Crystal, Symmetry, Case, Theory, Remark, Result, measured
K1 N1 O1 Ti1, No. 24, -, r2SCAN meta-GGA, -, net magnetization 0.00 μB/atom, -
Mg4LaY, F-43m, -, r2SCAN meta-GGA, -, unit-cell edge length a 8.669 Å; ρ_calc 3.314 g/cm3; avg. NN distance r_NN 3.236 Å, -
double perovskite LiLa2RuO6, -, -, r2SCAN meta-GGA, -, highest lattice vibrational frequency 684 1/cm; mean phonon frequency 323 1/cm; Θ_D from the first moment of the phonon DOS 619 K; largest frequency gap in the phonon band structure 18 1/cm; zero-point energy (ZPE) 60.0 meV per atom; specific heat at constant volume at 298 K 0.413 J/g·K, -
rubidium tetrathiotungstate (Rb2WS4), No. 62, "(001) surface plane, outermost layer Rb, subsurface 2 S, from the bulk band edges", HSE06 hybrid DFT, -, valence band maximum below the vacuum level 5.50 eV, -
B1 Na2 O3 Rb1, No. 59, "F_{O} center, 2b (0.25, 0.75, 0.96)", r2SCAN with HSE06 band edges, -, "E_ZPL (hole capture, initial charge 0) 4.00 eV; relaxation energy E_rel (hole capture, initial charge 0) 2.83 eV; average phonon energy for hole capture in charge state 0 75 meV; S (Huang–Rhys, lower bound) for h⁺ capture at q = 0 37.7; ΔE_b (classical, nonradiative hole capture, q = 0) 0.12 eV; E_em (radiative h⁺ capture, initial charge 0) 1.17 eV", -
Ge13 Ir4 Pr3, No. 223, -, r2SCAN meta-GGA, -, average Bader charge of Pr 1.60 e; average Bader charge of Ir -1.11 e; average Bader charge of Ge -0.03 e, -
AuSb2As, Cm, -, r2SCAN meta-GGA, -, volume-normalized absorption cross section of a small nanosphere in water (400–700 nm) 7.5 μm²/μm³; volume-normalized absorption cross section of a small nanosphere in water (700–1350 nm) 2.8 μm²/μm³, -
Ca1 O4 V2, No. 70, -, r2SCAN+U, -, highest lattice vibrational frequency 668 1/cm; mean phonon frequency 367 1/cm; Θ_D from the first moment of the phonon DOS 704 K; largest frequency gap in the phonon band structure 0 1/cm; zero-point energy (ZPE) 68.2 meV per atom; specific heat at constant volume at 298 K 0.646 J/g·K, -
K2 O6 Te1 Ti1, No. 225, -, MACE-MPA-0 (machine-learned potential), -, lowest zone-center optical phonon frequency (negative if imaginary) 164.3 1/cm, -
Ba1 O3, No. 41, under 10 GPa pressure, HLE16, -, direction-averaged optical dielectric constant 2.809; long-wavelength index of refraction (isotropic average) 1.676, -
Ni1 Pt1, No. 141, -, r2SCAN meta-GGA, -, average Bader charge of Ni 0.38 e; average Bader charge of Pt -0.38 e, -
alpha-GeTe, R3m, -, GGA-PBEsol, -, "lowest zone-center optical phonon frequency (negative if imaginary) 79.66 1/cm; lattice thermal conductivity at 300 K, averaged over x, y and z 3.997 W/mK; lattice contribution to the thermal conductivity normal to the c axis at 300 K 4.356 W/mK; c-axis lattice thermal conductivity at 300 K 3.278 W/mK; directionally averaged lattice thermal conductivity at 300 K without isotope scattering 4.087 W/mK", "thermal conductivity 8 W/(m K) (300 K), thermal conductivity 3 W/(m K) (1e+21 carriers per cm³, 300 K, lattice part, pristine, p-type), thermal conductivity 2.04 W/(m K) (lattice part)"
N3 Sc2 Zr1, No. 164, (01-12) surface plane, r2SCAN meta-GGA, -, surface formation energy 1.47 J/m2, -
zirconium monofluoride (ZrF), No. 166, -, r2SCAN+rVV10, -, volume-normalized absorption cross section of a small nanosphere in water (400–700 nm) 11 μm²/μm³; volume-normalized absorption cross section of a small nanosphere in water (700–1350 nm) 4.6 μm²/μm³, -
Cs3 K2 Rb1 Sb2, No. 156, -, GGA-PBEsol, doubtful: the gap is so narrow that the bands may be inverted, hole eff. mass (directional harmonic avg.) 1.176 m_e, -
Na1 O6 Os1 Y2, No. 14, -, PBEsol+U, -, centre of the most intense infrared absorption band 410 1/cm; integrated intensity of the strongest infrared absorption band 1109 km/mol; sum of IR intensities 8594 km/mol; highest longitudinal-optic (LO) polar mode frequency 700 1/cm, -
Gd3 O12 Sb5, No. 217, -, r2SCAN meta-GGA, -, specific heat at constant volume at 298 K 0.319 J/g·K, -
CuCrO2, P63/mmc, "+1.5% biaxial strain in the (0001) plane, other dimensions held", GGA-PBEsol, -, largest on-site spin moment 2.836 μ_B; spin-orbit-induced magnetic anisotropy energy (positive for an easy axis) 0.013 meV per atom; K_MCA (> 0 for an easy axis) 0.190 MJ/m³; m_L (most magnetic element) -0.031 μ_B; E_strain 4.478 meV per atom; average in-plane stress (tensile positive) 4.748 GPa, "CuCrO2 (R-3m): ordered moment 2.8 μB (for Cr, give or take 0.2, the largest moment of an elliptical helix, at 5 K, by neutron diffraction, on a single crystal)"
Ca2RhPd3As4, P-4m2, -, r2SCAN meta-GGA, -, unscreened free-carrier plasma energy ħω_p 3.85 eV; smallest principal Drude plasma energy ħω_p 3.07 eV; lowest volume plasmon energy E_p 14.89 eV; plasmonic quality factor −ε_1/ε_2 at 633 nm 0.71; absorptance averaged over the solar spectrum in the opaque limit 40 %; visible light transmission (VLT) through a 10 nm film 44 %, -
Ba2 In1 Ir2, No. 15, -, r2SCAN meta-GGA, -, average interband dielectric loss factor ε″ over the 800–2500 nm band 19, -
C8H8N2O2S4Zn, No. 2, -, r2SCAN+rVV10, -, elastic constant C24 2.1 GPa; elastic constant C25 -0.9 GPa; elastic constant C26 -0.1 GPa; elastic constant C34 2.2 GPa; elastic constant C35 6.0 GPa; elastic constant C36 0.9 GPa, -
La3Fe2B2N3, I4/mmm, -, r2SCAN meta-GGA, "metallic, and in good metals electrons carry most of the heat", Pugh's ductility index (B/G) 2.03; v_l 5.81 km s⁻¹; transverse acoustic velocity 3.17 km s⁻¹; Debye-averaged speed of sound 3.54 km s⁻¹; Debye temperature θ_D 433 K; minimum lattice thermal conductivity κ_min 1.1 W/mK, -
Bi1 Cl6 Yb1, No. 5, -, r2SCAN+rVV10, -, 3p orbital population per Cl atom (occupied states) 5.4; occupied Cl 3p band center relative to the valence band maximum -1.69 eV, -
Co1 Cu1 Ni2 Pd4, No. 99, -, HSE06 hybrid DFT, doubtful: the cell isn't fully relaxed, E_f -0.23 eV/atom, -
Co2 Dy1 Ge2, No. 139, -, r2SCAN meta-GGA, -, elastic constant C11 213 GPa; elastic constant C12 61.2 GPa; elastic constant C13 92.3 GPa; elastic constant C33 212 GPa; elastic constant C44 81.6 GPa; elastic constant C66 79.3 GPa, -
LuNbS4, C2/c, -, rVV10, doubtful: it includes the strain energy of another functional's geometry, E_f -1.39 eV/atom, -
Ba1 Hf2 N4 Sr1, No. 36, -, r2SCAN meta-GGA, -, volume 19.4 Å^3/atom, -
Ga1 O5 Sb1 Sr1, No. 15, p-type carriers, HSE06 with spin–orbit coupling, -, maximum PF/τ at 300 K 14 ×10¹⁰ W/(m K² s); maximum PF/τ at 600 K 20 ×10¹⁰ W/(m K² s); maximum PF/τ at 900 K 21 ×10¹⁰ W/(m K² s), -
Cl6 Pb2 Sn1, No. 136, -, r2SCAN+rVV10, -, energy offset between the first and second valence bands 0.00 eV, -
Ca8 S1 Sb5, No. 82, -, r2SCAN+rVV10, -, density of states at the Fermi level with spin-orbit coupling 0.40 per eV per atom, -
samarium oxysulfide (Sm2O2S), No. 164, -, r2SCAN meta-GGA, -, in-plane (ab) electron effective mass 0.60 m_e; electron effective mass along the c axis 0.83 m_e, -
Ba4 O12 Ta2 W1, No. 160, -, r2SCAN meta-GGA, -, elastic constant C11 242 GPa; elastic constant C12 79.1 GPa; elastic constant C13 68.0 GPa; elastic constant C33 185 GPa; elastic constant C44 52.1 GPa; elastic constant C14 15.6 GPa, -